crystal & symmetry & method & formation energy from the elements [eV/atom] & experimental value \\
\hline
Al2GeSe3Br2 & No. 164 & r²SCAN+D4 & -0.90 & - \\
RhGa3 & No. 221 & PET-OMAD-S (machine-learned potential) & -0.22 & RhGa3 (P42/mnm): formation enthalpy = -179.6 kJ/mol (powder, high-temperature direct synthesis calorimetry) \\
CaPbF4 & No. 227 & HSE06 hybrid DFT & -3.21 & - \\
YMgNiAl3 & Cmcm & DFT (PBE) & -0.51 & - \\
molybdenum phosphide (MoP) & No. 109 & r2SCAN meta-GGA & -0.66 & - \\
Cs4SrSn3Se9 & No. 146 & r2SCAN meta-GGA & -1.15 & - \\
Ca6La6O3(BO3)8 & No. 189 & r2SCAN meta-GGA & -3.28 & - \\
BiPoI & No. 164 & rev-vdW-DF2 & -0.30 & - \\
Y4Sb3P & No. 221 & PET-OMAD-S (machine-learned potential) & -1.26 & - \\
InBPSb & R3m & r²SCAN+rVV10 & 0.04 & - \\
Pd6Si2P & No. 189 & r2SCAN meta-GGA & -0.61 & - \\
ilmenite-type ZnSiO3 & R-3 & r2SCAN meta-GGA & -2.38 & ZnSiO3 (phase not stated): formation enthalpy = -1260 kJ/mol (298 K) \\